Computed values

We ran HSE06 on AlSCl7 (Pc, #7) and found that its computed energy gap is 4.07 eV.
When Cu3TaTe4 (P-43m) is calculated with r²SCAN+rVV10, the D_calc is 7.12 g/cm^3, the formation energy ΔEcp relative to the most competing phases is -70 meV atom⁻¹ and the cohesive energy of the solid is 4.14 eV/atom.
We ran r2SCAN on La5Ru2Bi (I4/mcm, #140) and found that its formation energy per atom is -0.54 eV/atom.
We ran r2SCAN on a film of HfSi on AlP(001) and found that its interfacial energy σ is 1.20 J/m^2.
When Fm-3m MgO(100) on P63/mmc BaAgP(10-10) is calculated with r²SCAN+rVV10, the work of separation (WoS) is 0.419 J/m^2, the shortest interfacial contact distance is 2.45 Å and the interface dipole (ID) is -0.489 eV.
When Sr6PN2F3 (C2/m, #12) is calculated with r2SCAN, the electron m* at 12° relative to [101] is 0.38 m₀, the electron m* (∥ b) is 0.39 m₀ and the electron m* at 9° relative to [10−1] is 0.46 m₀.
We ran r2SCAN on Ba2CaGa3Sn4 (P-4m2, #115) and found that its optical reflectivity R at 450 nm is 54 %, its optical reflectivity R at 550 nm is 56 %, its optical reflectivity R at 633 nm is 57 % and its optical reflectivity R at 650 nm is 57 %.
We ran r²SCAN with HSE06 band edges on a fluorine-for-selenium substitution (FSe) in stannite CuZn2GaSe4 (in the growth that favours it most) and found that its defect formation energy ΔHD,q (q = +1, EF = EV) is 0.73 eV, its defect formation energy ΔHD,q (q = 0, EF = EV) is 2.19 eV and its defect formation energy ΔHD,q (q = -1, EF = EV) is 3.37 eV.
We ran PBEsol+DMFT on Mn3ZnC (Pm-3m, #221) (+1.2% biaxial strain in the (110) plane) and found that its max. long-lived d moment (PM state) is 2.822 μB and its max. d-shell μ_inst is 3.167 μB.
We ran r²SCAN with HSE06 band edges on the palladium vacancy (VPd) in Rb3PdH5 (P4/mbm, #127) (in equilibrium with the phases into which the crystal would decompose) and found that its defect formation energy ΔHD,q (q = +2, EF = EV) is -2.01 eV, its defect formation energy ΔHD,q (q = +1, EF = EV) is -0.13 eV, its defect formation energy ΔHD,q (q = 0, EF = EV) is 1.81 eV and its defect formation energy ΔHD,q (q = -2, EF = EV) is 8.52 eV.
We ran r²SCAN+rVV10 on NpPuTe6 (Amm2, #38) and found that its ΔE_hull is 0.0 meV atom⁻¹, its cohesive energy of the solid is 3.92 eV/atom and its D_calc is 8.45 g/cm^3.
When pyrite-type GeN2 (Pa-3) is calculated with r2SCAN, the unit-cell edge length a is 4.678 Å, the D_calc is 6.529 g/cm^3, the mean nearest-neighbour distance is 1.639 Å, the min. Ge–1NN distance is 2.009 Å and the maximum distance from Ge to its first-shell neighbors is 2.009 Å. When it is measured, a = 4.67 Å.
When the neutral tin vacancy (VSn) (site 1 of 6) in ordered Sn0.375Ge0.0625Si0.5625 (Cm, #8) (48-atom cell) is calculated with optPBE-vdW, the computed energy of the lowest unoccupied state relative to the highest occupied state is 0.000 eV.
We ran r2SCAN on Ti2Ni21B6 (Fm-3m, #225) and found that its modulus of rigidity is 102 GPa, its Young's modulus is 269 GPa, its Poisson's ratio is 0.32, its D_calc is 8.26 g/cm^3, its B is 249 GPa and its universal anisotropic index is 0.01.
When Zn2AlCr3Se8 (R-3m, #166) is calculated with r2SCAN, the band gap pressure coefficient is 6.2 meV/GPa, the computed volumetric deformation potential of the energy gap is -0.48 eV, the logarithmic derivative of the magnetic moment with respect to volume is 0.45 and the B is 77.5 GPa.
We ran r2SCAN on LiCu2PS4 (Pmn21, #31) and found that its computed energy gap is 1.84 eV.